r2SCAN meta-GGA gives BaIrIn2 (space group Cmcm) (-1% biaxial strain in the (001) plane) a lattice constant a of 4.444 Å, a lattice constant b of 11.52 Å, a lattice constant c of 8.143 Å, a density of 8.908 g/cm³, a mean distance to the nearest neighbour of 2.878 Å and a shortest distance from In to its first shell of neighbours of 2.797 Å. When BaIrIn2 (Cmcm) is measured, a = 4.433, b = 11.513, c = 8.06 Å (diffraction, on the paper's own axes).
BLYP predicts that K2CuIn3Se6 (space group C2/c) (remark: it relaxed far from the starting structure) has a lattice constant a of 11.951 Å, a lattice constant b of 11.994 Å, a lattice constant c of 22.231 Å and a cell angle β of 97.99 degrees.
r2SCAN meta-GGA predicts that InAl3SbAs3 (space group P1, no. 1) has a lattice constant a of 7.233 Å, a lattice constant b of 8.347 Å, a lattice constant c of 8.347 Å, a density of 4.374 g/cm³ and a mean distance to the nearest neighbour of 2.504 Å.
DFT (PBEsol) predicts that a (001) film of RhSb (about 10 Å thick) has a lattice constant a of 3.884 Å, a lattice constant b of 5.952 Å, a mean distance to the nearest neighbour of 2.588 Å and a height between the outermost atoms of 8.450 Å.
optB86b-vdW predicts that beta-Ga2O3 (space group C2/m, no. 12) has a lattice constant a of 12.342 Å, a lattice constant b of 3.067 Å, a lattice constant c of 5.849 Å and a cell angle β of 103.77 degrees. Measurements on it find a = 12.214, b = 3.037, c = 5.798 Å (beta (monoclinic), on the paper's own axes).
r2SCAN meta-GGA predicts that MgLaCoAl2 (space group P4/mmm, no. 123) has a lattice constant a of 4.573 Å and a lattice constant c of 4.762 Å.
r2SCAN+D3(BJ) gives a two-dimensional crystal of In2SeS (two monolayers stacked with a 180° twist, sulfur above selenium) a lattice constant a of 3.936 Å, a mean distance to the nearest neighbour of 2.583 Å, a height between the outermost atoms of 14.29 Å and a spacing of the two layers' centres of 9.050 Å.
r2SCAN meta-GGA gives KZnP (space group P4/nmm, no. 129) a lattice constant a of 4.185 Å, a lattice constant c of 7.673 Å, a density of 3.348 g/cm³ and a mean distance to the nearest neighbour of 2.748 Å.
DFT (PBEsol) predicts that Sn substituting for Sb in Y6FeSb2 (space group P-62m) (16.7% Sn) has a lattice constant a of 8.107 Å, a lattice constant c of 4.106 Å, a mean distance from the doped site to its 9 nearest neighbours of 3.200 Å and a change in volume per atom of 0.306 %.
r2SCAN meta-GGA predicts that Si3GeSn2 (space group I-4m2, no. 119) (biaxially strained by +3% in the (001) plane) has a lattice constant a of 4.267 Å, a lattice constant c of 17.18 Å, a density of 4.188 g/cm³, a mean distance to the nearest neighbour of 2.552 Å, a shortest distance from Sn to its first shell of neighbours of 2.606 Å and a longest distance from Sn to its first shell of neighbours of 2.607 Å.
r2SCAN meta-GGA predicts that InGeTe2 (space group R-3m, no. 166) (uniaxial strain ε = +0.5% along [1-100]) has a lattice constant a of 4.323 Å, a lattice constant c of 21.12 Å, a density of 6.473 g/cm³, a mean distance to the nearest neighbour of 3.026 Å, a shortest distance from Te to its first shell of neighbours of 3.001 Å and a longest distance from Te to its first shell of neighbours of 3.105 Å.
HSE06 hybrid DFT predicts that Na2TiTeO6 (space group R3) has a lattice constant a of 5.212 Å, a lattice constant c of 15.85 Å, a density of 4.240 g/cm³, a mean distance to the nearest neighbour of 1.993 Å and a mean distance from Na to its 6 nearest neighbours of 2.428 Å.
r2SCAN meta-GGA gives LaCo2BP (space group I4mm, no. 107) a lattice constant a of 3.644 Å and a lattice constant c of 10.90 Å.
HSE06 hybrid DFT gives CsScS2 (space group P63/mmc, no. 194) (at a pressure of 0.5 GPa) a lattice constant a of 3.865 Å, a lattice constant c of 15.79 Å, a density of 3.934 g/cm³, a mean distance to the nearest neighbour of 2.817 Å, a shortest distance from Cs to its first shell of neighbours of 3.405 Å and a longest distance from Cs to its first shell of neighbours of 3.405 Å.
r2SCAN meta-GGA predicts that K3Cr2P3S12 (space group P21/c) has a lattice constant a of 9.882 Å, a lattice constant b of 12.399 Å, a lattice constant c of 19.453 Å and a cell angle β of 113.80 degrees.
r2SCAN meta-GGA predicts that Sn substituting for Sb (10-fold site) in RbKAuSb (space group Amm2) (1 in 8) has a lattice constant a of 6.852 Å, a lattice constant b of 10.76 Å, a lattice constant c of 7.902 Å, a mean distance from the doped site to its 2 nearest neighbours of 2.654 Å and a change in volume per atom of 0.797 %.